DFT results

| crystal | space group | system | lab value | theory | remark | highest zone-center phonon frequency [cm-1] |
|---|---|---|---|---|---|---|
| CoCu$_{7}$ | P2/m, no. 10 | - | - | EAM (force field) | without LO-TO splitting | 286 |
| Hg2SiO4 | Pnma | - | - | HSE06 | without LO-TO splitting | 954 |
| AsBrHg$_{3}$O$_{4}$ | P2$_{1}$3, no. 198 | - | - | r2SCAN | without LO-TO splitting | 803 |
| LiO | P$\bar{6}$2m, no. 189 | uniaxial strain ∥ [1$\bar{1}$00]: +1% | unstrained LiO (P63/mmc): highest zone-centre phonon 788 cm⁻¹ (powder, Raman) | PBEsol | without LO-TO splitting | 896 |
| Na2Gd2Ti3O10 | I4/mmm | - | - | r2SCAN | has imaginary modes; without LO-TO splitting | 899 |
| CaSrTe$_{6}$ | P$\bar{4}$, no. 81 | - | - | PET-OMat-S (machine-learned potential) | without LO-TO splitting | 155 |
| Br$_{6}$InRb | P1, no. 1 | - | - | HSE06 | without LO-TO splitting | 258 |
| α-V2O5 | Pmmn | +1.5% uniaxial strain along [010] | unstrained V2O5 (Pmmn): highest zone-centre phonon 992 cm⁻¹ (Raman spectroscopy) | r2SCAN | without LO-TO splitting | 1046 |